DFT results

GW (G0W0 from HSE06) run on LiO2Cl (Cmcm, no. 63) finished: computed Eg (direct) = 7.791 eV
DFT-r2SCAN run on RbBS3 (P21/c, no. 14) finished: convex hull distance ΔE_hull = 0.0 meV per atom, cohesion energy = 4.00 eV per atom, mass per unit volume = 2.67 g/cm³
vdW-DF-cx run on eta-AuSn4 (Ccce, no. 68) finished: ΔHf = -0.09 eV per atom; vs experimental value: AuSn4 (Aea2): formation enthalpy = -39.5 kJ/mol (solution calorimetry)
DFT-r2SCAN run on Ba2MgPt2Sn3 (Cm, no. 8) finished: stiffness coefficient c44 = 47.7 GPa, stiffness coefficient c55 = 22.8 GPa, stiffness coefficient c66 = 20.9 GPa, stiffness coefficient c15 = -1.5 GPa, stiffness coefficient c25 = 4.4 GPa, stiffness coefficient c35 = -0.8 GPa
DFT-r2SCAN run on BaMnP (P4/nmm, no. 129) finished: computed energy gap = 0.00 eV
r²SCAN with HSE06 band edges run on silicon-I, Ce(Si), in the growth that favours it most finished: defect formation energy E^f for a mid-gap Fermi level = 4.14 eV
r²SCAN+rVV10 run on AlBNP (C2/m, no. 12), on the lattice of GaBNP finished: average nearest-neighbor distance ⟨dNN⟩ = 1.652 Å, average nearest-neighbor distance at the 2-coordinate Al site = 1.852 Å
r²SCAN+rVV10 run on ZrBr2 (zirconium dibromide) (P-1, no. 2) (remark: without LO-TO splitting) finished: highest optical phonon frequency at Γ = 251 cm⁻¹
r²SCAN with HSE06 band edges run on ordered CuAlSe0.5S1.5 (C2, no. 5), v(S), site 4c at 0.25 0.27 0.74 (remark: further charges may be stable) finished: (0/+2) defect level above the top of the valence band = 0.52 eV, (0/+2) defect level below the bottom of the conduction band = 2.33 eV, (-1/0) defect level above the top of the valence band = 2.08 eV, (-1/0) defect level below the bottom of the conduction band = 0.77 eV
DFT-HSE06 run on zircon-type hafnium silicate, La(Hf)-Al(Si) associate (remark: Al_Si–La_Hf can rearrange into a lower defect) finished: binding energy (energy cost of separating the pair) for Fermi energy at mid-gap = -0.47 eV, binding energy (energy cost of separating the pair) for Fermi energy at the conduction band edge = -0.47 eV
r²SCAN+rVV10 run on C6H6CdCl2N4 (P21/c, no. 14) finished: K0 = 19 GPa
r²SCAN+rVV10 run on Bi2SeS2 (R-3m, no. 166), at 300 K finished: κ_lat (a axis) = 3.1 W/m·K, κ_lat (b axis) = 3.1 W/m·K, phonon thermal conductivity parallel to c = 0.94 W/m·K; vs experimental value: Bi2SeS2 (Pnma): thermal conductivity = 0.87 W/(m K) (polycrystal, 99% dense, 295 K, less the electrons' part, laser flash), thermal conductivity = 0.72 W/(m K) (polycrystal, 98% dense, 295 K, less the electrons' part, laser flash)
r²SCAN+rVV10 run on cubic CdSe(110) on rhombohedral LaAlO3(11-20) finished: W_sep = 0.744 J/m^2, d_min (film–substrate) = 2.22 Å, interfacial dipole = 0.461 eV
r²SCAN+D3(BJ)-ATM run on SrZn2F6 (P-31m, no. 162) finished: ΔHf = -3.14 eV per atom
DFT-r2SCAN run on CePt2B (P6222, no. 180) finished: logarithmic derivative of the magnetic moment with respect to volume = 0.52, bulk modulus (K) = 143 GPa
r²SCAN with HSE06 band edges run on ErH2 in contact with 6H-SiC(0001) (remark: this method failed its lab check; 4f levels left out) finished: n-type Schottky barrier = 1.17 eV, p-type Schottky barrier = 1.74 eV
DFT-r2SCAN run on tetragonal germanium dioxide finished: average volume per atom = 9.3 Å^3/atom; vs experimental value: volume = 9.20 Å³/atom (diffraction)
DFT-r2SCAN run on TlCuGaF6 (C2, no. 5) finished: average electron effective mass = 31.00 m₀
DFT-r2SCAN run on HfAuAl (P-6m2, no. 187), v(Hf)^{0}, 36-atom cell finished: mean radial displacement of the defect's first coordination shell (positive outward) = -0.042 Å, largest displacement of a host atom = 0.151 Å
r²SCAN + SOC run on 1T-zirconium disulfide (remark: The undoped crystal's own electrons and holes change the coefficient by 10 μV/K or more up to 10¹⁸ per cm³ at 900 K, and the second set's often at heavier doping and lower temperature too. Those values hang on the gap, and on giving electrons and holes the same relaxation time. r2SCAN usually makes a gap too narrow. HSE06 gives these bands a gap of 1.66 eV) finished: 600 K conductivity-to-relaxation-time ratio (undoped) = 0.00020 ×10¹⁸ per Ω m s, 900 K conductivity-to-relaxation-time ratio (undoped) = 0.015 ×10¹⁸ per Ω m s
DFT-HSE06 run on B in place of Si at the interface of C54-TiSi2(010) on Si(001), 1.35×10¹⁴ per cm² (remark: another sort of site lies lower; an idealized interface; the same calculation in r2SCAN failed its lab check) finished: ΦBn = 0.62 eV, hole Schottky barrier height = 0.53 eV
HSE06 + SOC run on ordered Mg0.25Hg0.75Se (I-42m, no. 121) finished: thermopower S (undoped, T = 600 K) = -455 μV/K, thermopower S (undoped, T = 900 K) = -297 μV/K
DFT-r2SCAN run on HfRuP (Pnma, no. 62) finished: CIELAB lightness L* = 77, a* (CIELAB colour) = 3, CIELAB b* = 2, C*ab = 4
DFT-r2SCAN run on Sc2CoRu5B2 (P4/mbm, no. 127) finished: number of electrons in occupied 3d states per Sc atom = 1.8, band center ε_3d − EF of occupied Sc states = -2.29 eV, number of electrons in occupied 3d states per Co atom = 7.5, band center ε_3d − EF of occupied Co states = -3.40 eV, number of electrons in occupied 4d states per Ru atom = 7.3, band center ε_4d − EF of occupied Ru states = -2.54 eV
r²SCAN+rVV10 shifted to the HSE06 gap run on BaSrMgSbAs (Cmc21) finished: computed blueshift of the absorption onset from the bandgap = 0.35 eV, absorption threshold for vertical transitions at α = 10 μm⁻¹ = 2.36 eV, direct-transition absorption coefficient α(589 nm) = 3.8 per μm, ideal solar cell efficiency η (thickness L = 0.5 μm, direct absorption) = 18.7 %
DFT-HSE06 run on ordered Cu2Sn0.5Si0.5S3 (Cm, no. 8), -3.6% biaxial strain in the (001) plane finished: unit-cell parameter a = 6.300 Å, b = 10.87 Å, unit cell dimension c = 6.374 Å, mass per unit volume = 4.513 g/cm³, average nearest-neighbor distance ⟨dNN⟩ = 2.215 Å, minimum first-shell coordination distance d_min of Sn = 2.337 Å
RPA@r²SCAN run on SnO2 (tin dioxide) (Pnma, no. 62) finished: ΔHf = -1.76 eV per atom; vs experimental value: SnO2 (cassiterite, P42/mnm): formation enthalpy = -580.8 kJ/mol, or -2.007 eV/atom (298 K)
DFT-HSE06 run on rock-salt strontium sulfide (Fm-3m, no. 225), O(S) finished: (0/+2) defect level above the top of the valence band = 0.24 eV, (0/+2) defect level below the bottom of the conduction band = 3.21 eV
r²SCAN+U+rVV10 run on NaFeCl5 (C2/c) finished: average electron effective mass = 9.00 m₀
r²SCAN+U run on SrCo2(AsO4)2 (P-1, no. 2) finished: stiffness coefficient c24 = -1.9 GPa, stiffness coefficient c25 = -7.1 GPa, stiffness coefficient c26 = 7.3 GPa, stiffness coefficient c34 = -3.3 GPa, stiffness coefficient c35 = -9.3 GPa, stiffness coefficient c36 = 0.4 GPa
r²SCAN and HSE06 run on Ca11Mn2N10 (Cm, no. 8) (remark: signs depend on the cell's orientation) finished: piezoelectric modulus e11 = 0.63 C/m2, piezoelectric modulus e12 = 0.63 C/m2, piezoelectric modulus e13 = 0.08 C/m2, piezoelectric modulus e15 = 0.17 C/m2, piezoelectric modulus e24 = 1.09 C/m2, piezoelectric modulus e26 = 1.01 C/m2
PET-OMAD-S (machine-learned potential) run on CuCd2GaS4 (I-4, no. 82) finished: lowest ω_opt(Γ) (< 0 if imaginary) = 61.01 cm⁻¹